Within DFT-r2SCAN, ZnSc2Y in Immm is found to have a volume of 23.8 Å³ per atom.
Within r2SCAN+D3(BJ), C10H12Cl2AuN4O2 in P-1 is found to have a volume of 10.3 Å³ per atom.
Within LAK, HfTe in P-6m2 (under 8 GPa pressure) is found to have a volume of 22.5 Å³ per atom.
CuMn4Hf5 in P4/mmm (+1.2% [110] uniaxial strain) was studied in DFT-PBEsol, where its volume equals 15.5 Å³ per atom.
Within r2SCAN+rVV10, CrAgSe2 in R3m is found to have a volume of 20.8 Å³ per atom. In the lab, CrAgSe2 (R3m) shows a volume of 20.74 Å³/atom (300 K, diffraction).
Within r2SCAN+rVV10, Ga2NaBr3 in I4/mmm is found to have a volume of 28.6 Å³ per atom.
Within r2SCAN+rVV10, IrF6 in Pnma is found to have a volume of 13.2 Å³ per atom. In experiments on IrF6 (Pnma), the volume is 14.22 Å³/atom (diffraction).
Sc3GaO in Cmcm was studied in SevenNet-l3i5 (machine-learned potential), where its volume equals 17.1 Å³ per atom.